{"formula": "NbFeSb", "sg": "F-43m", "experiment": "band gap = 0.51 eV (at an unstated temperature, from high-temperature transport measurements)", "xc": "PBEsol", "calculated electronic band gap [eV]": 0.53}
{"formula": "BiCdS2Br", "sg": "C2/m", "xc": "r²SCAN", "theoretical density [g cm⁻³]": 6.08, "E_hull (compound itself excluded from the hull) [meV atom⁻¹]": -7, "E_coh per atom [eV per atom]": 2.83}
{"formula": "CaMgMo3O8", "sg": "P63mc", "xc": "r²SCAN", "calculated E_g^dir [eV]": 1.92}
{"formula": "Ba2Fe4Cr2O11", "sg": "No. 155", "xc": "r²SCAN+U", "calculated E_g^dir [eV]": 2.63}
{"formula": "Co5Si2B", "sg": "No. 140", "xc": "PBE", "ΔH_f [eV per atom]": -0.38}
{"formula": "AuCu3-type YSn3", "sg": "No. 221", "experiment": "formation enthalpy = -209.2 kJ/mol (calorimetry)", "xc": "PBE", "ΔH_f [eV per atom]": -0.43}
{"formula": "BaSrPd4As4", "sg": "No. 65", "xc": "PET-OMat-S (machine-learned potential)", "volume [Å3/atom]": 21.1}
{"formula": "zircon-type ScVO4", "sg": "I41/amd", "case": "start: r²SCAN", "experiment": "optical gap = 3.49 eV (77 K, lowest band of the luminescence excitation spectrum)", "xc": "GW (G0W0 from r²SCAN)", "calculated electronic band gap [eV]": 4.69}
{"formula": "GeSiS4", "sg": "No. 82", "xc": "r²SCAN", "magnetic moment per atom [μB per atom]": 0.00}
{"formula": "WBeB", "sg": "No. 194", "xc": "PBEsol", "theoretical density [g cm⁻³]": 12.32, "density of states at the Fermi level [per eV per atom]": 0.26}
{"formula": "YB2C2", "sg": "No. 127", "experiment": "bulk modulus = 116 GPa (polycrystal)", "xc": "PBEsol", "bulk modulus B_0 [GPa]": 186}
{"formula": "NiAs-type MnSe", "case": "(0001) in-plane biaxial strain of +2%", "xc": "r²SCAN", "softest optical mode frequency at q = 0 (negative if unstable) [cm^-1]": 82.12}
{"formula": "double perovskite Cs2NaBiBr6", "xc": "r²SCAN+rVV10", "volume [Å3/atom]": 36.4}
{"formula": "Na2BiSbS4", "sg": "No. 10", "xc": "r²SCAN", "magnetic moment per atom [μB per atom]": 0.00}
{"formula": "Li6Se2ClI", "sg": "No. 123", "xc": "MACE-MPA-0 (machine-learned potential)", "softest optical mode frequency at q = 0 (negative if unstable) [cm^-1]": -171.2}
{"formula": "+1%-strained Ge(111) with a mixed 2:1 Cl/N termination", "xc": "PBEsol", "remark": "counted from the hydrogen-terminated face", "surface stress increment [N/m]": 3.06}
{"formula": "Ti3Ta2S7", "sg": "No. 156", "case": "wavelength: 633, thickness: 10", "xc": "r²SCAN+D4", "minimum principal-axis plasma energy ħω_p,min [eV]": 0.16, "power reflection coefficient at 633 nm [%]": 35, "quasi-static Q_LSPR (−ε_1/ε_2) at 633 nm": 0.00, "L*": 65, "a* (CIE 1976 L*a*b*)": 4, "b*": -5}
{"formula": "K2PtBr4", "sg": "No. 123", "experiment": "formation enthalpy = -923.4 kJ/mol", "xc": "PBEsol", "ΔH_f [eV per atom]": -1.23}
{"formula": "CdMoO3(SeO3)", "sg": "P21", "xc": "r²SCAN+rVV10", "energy cost of exfoliation per unit area (ΔE_exf) [meV/Å²]": 34.0}
{"formula": "BiAlBr6", "sg": "No. 2", "xc": "r²SCAN+rVV10", "theoretical density [g cm⁻³]": 4.57, "E_hull (compound itself excluded from the hull) [meV atom⁻¹]": 1, "E_coh per atom [eV per atom]": 2.93}
{"formula": "WSTe", "sg": "No. 160", "case": "nanosheet, 2-layer slab", "xc": "vdW-DF", "remark": "doubtful: the gap is so narrow that the bands may be crossed or inverted", "calculated minimum vertical band gap [eV]": 0.501}
{"formula": "β-PbO2", "xc": "PBEsol", "remark": "doubtful: the cell is unstable against strain in DFT", "elastic stiffness c11 [GPa]": 100.4, "elastic stiffness c12 [GPa]": 150.7, "elastic stiffness c13 [GPa]": 116.3, "elastic stiffness c33 [GPa]": 262.9, "elastic stiffness c44 [GPa]": 43.93}
{"formula": "2H-SnS2", "sg": "No. 164", "case": "nanosheet, 2-layer slab", "xc": "LDA", "energy of cleavage [J m⁻²]": 0.28}
{"formula": "zircon-type ScPO4", "xc": "PBE", "ΔH_f [eV per atom]": -2.84}